First-principles data

r2SCAN+rVV10 gives the (101) surface of CuInSiTe4 (space group I-4, no. 82) (remark: may be polar) a surface energy of 0.5 J/m².
a hybrid's calculation of manganese's light (HSE06 ΔSCF on r2SCAN+U's structure, scaled to measurement) predicts that Sr2CdTeO6 (space group P2_1/c, no. 14) has an energy of Mn²⁺'s emission of 2.22 eV.
r²SCAN gives Ti2Ni3 (space group Cmcm, no. 63) an elastic constant (C11) of 298 GPa, an elastic constant (C12) of 135 GPa, an elastic constant (C13) of 104 GPa, an elastic constant (C22) of 267 GPa, an elastic constant (C23) of 153 GPa and an elastic constant (C33) of 278 GPa.
r2SCAN+rVV10 predicts that Cd2ICl3 (space group C2/m, no. 12) has a theoretical band gap of 2.9 eV.
PBEsol+SOC predicts that SbRh3 (space group Pm-3m, no. 221) (under biaxial strain of -1.2% in the (001) plane) has a lowest optical phonon at the zone centre (negative if imaginary) of 120.8 cm⁻¹.
r2SCAN shifted to the HSE06 gap predicts that BaAg2TiF8 (space group P2/m) has a refractive index at 589 nm (at 34° from a) of 1.64, a refractive index at 589 nm (along b) of 1.65 and a refractive index at 589 nm (at 40° from c) of 1.69.
SCAN predicts that AlBN2 (space group R3m, no. 160) (at 5 gigapascals) has a volume of 8 Å³ per atom.
r²SCAN predicts that TaWIr6 (space group P-6m2, no. 187) has an elastic constant (C11) of 657 GPa, an elastic constant (C12) of 210 GPa, an elastic constant (C13) of 212 GPa, an elastic constant (C33) of 715 GPa and an elastic constant (C44) of 183 GPa.
r²SCAN predicts that Ac6OsO12 (space group R-3, no. 148) has an energy above hull of 12 meV/atom, a cohesive energy of 6.47 eV/atom, a density of 8.66 g/cm³ and a formation energy with spin-orbit coupling of -3.135 eV/atom.
PBEsol+U gives NaAlS2 (space group R-3m) (on the lattice of AgAlS2) a mean electron mass of 0.27 electron masses.
HSE06 predicts that C at the O position (C_O) in wollastonite (CaSiO3) (space group P-1, no. 2) (2i Wyckoff site with reduced coordinates (0.27, 0.32, 0.28)) has a transition level above valence band (-1/-2) of 5.18 eV and a transition level below conduction band (-1/-2) of 1.48 eV.
r2SCAN+SOC predicts that Cd2Pt3O8 (space group R-3m, no. 166) has a valence spin splitting of 0.00 meV, a valence spin splitting coefficient α of 0.00 eV Å, a conduction spin splitting of 0.00 meV and a conduction spin splitting coefficient α of 0.00 eV Å.
r²SCAN gives a configurationally random alloy of Hf2Ge0.25Si0.75 (space group I4/mcm, no. 140) an energy of formation of -0.8 eV per atom.
HSE06 predicts that YVS4 (space group P-1, no. 2) has a theoretical band gap of 2.2 eV.
r2SCAN+D3(BJ) predicts that neutral antisite Cl on the N sublattice (Cl_N) in VNCl4 (space group P-1, no. 2) (supercell of 36 atoms) has a net spin moment of the cell of 2 μB and a largest spin moment on one atom of 1.749 μB.
optB88-vdW gives SrLiAs (space group P-6m2) an elastic constant C13 of 8.57 GPa, an elastic constant C33 of 91.35 GPa, an elastic constant C44 of 18.59 GPa, a Poisson's ratio (Hill average) of 0.209, a longitudinal speed of sound in a polycrystal of 4.489 km/s and a transverse speed of sound in a polycrystal of 2.723 km/s.
r2SCAN+U shifted to the HSE06 gap gives Li2MnWO6 (space group R3) an onset of direct absorption at 1 per μm of 2.81 eV, a theoretical onset above band gap of 0.10 eV, an onset of direct absorption at 10 per μm of 3.14 eV, a direct absorption at 589 nm of 0.00 per μm and an efficiency of an ideal solar cell 0.5 μm thick by direct absorption of 6.5 %.
Experiment gives SO2 (Aea2) a volume of 18.45 Å³/atom (143 K, diffraction). PBEsol+D3 gives SO2 (space group Pmc21) a volume of 13 Å³ per atom.
r²SCAN predicts that LiCaVO4 (space group Cmcm, no. 63) has a rms displacement along one axis at 298 K (Li) of 0.131 Å, a rms displacement along one axis at 298 K (Ca) of 0.088 Å, a rms displacement along one axis at 298 K (V) of 0.077 Å and a rms displacement along one axis at 298 K (O) of 0.100 Å.
r2SCAN+U predicts that Ca2NiOsO6 (space group P21/c) has a resistivity times mean free path along worst axis of 237 ×10⁻¹⁶ Ω m² and a spin polarisation of current of 100 %.
r²SCAN gives La2Ni3AlSi4 (space group P-4m2) a mean Bader charge (La) of 1.48 e, a mean Bader charge (Ni) of -0.68 e, a mean Bader charge (Al) of 1.75 e and a mean Bader charge (Si) of -0.67 e.
r²SCAN gives CaRh2Si2 (space group I4/mmm) a resistivity times mean free path along worst axis of 18.7 ×10⁻¹⁶ Ω m².
PET-MAD-S 1.6 (machine-learned potential) gives Si6GeCSn4 (space group C2, no. 5) (+2.4% biaxial strain parallel to (001), zero out-of-plane strain) an energy relative to the unstrained cell of 13.14 meV/atom and a mean in-plane stress, positive in tension of 3.678 GPa.
PBEsol gives AgPtPd2 (space group P4/mmm, no. 123) a lowest optical phonon at the zone centre (negative if imaginary) of 129.8 cm⁻¹, a resistivity from phonons at 300 K (in the basal plane) of 6.732 μΩ cm, a resistivity from phonons at 300 K (along c) of 5.848 μΩ cm, an electron-phonon coupling constant λ of 0.285 and an electrons' mean free path at 300 K of 14.86 nm.